Computed values

AlN, P = 15 GPa | PET-OMAD-S (machine-learned potential) | third-law entropy at 298.15 K: 19.902 J/(mol K) [observed: AlN (P63mc) at ambient pressure: standard entropy 20.2 J/(mol K) (298.15 K, evaluated compilation)]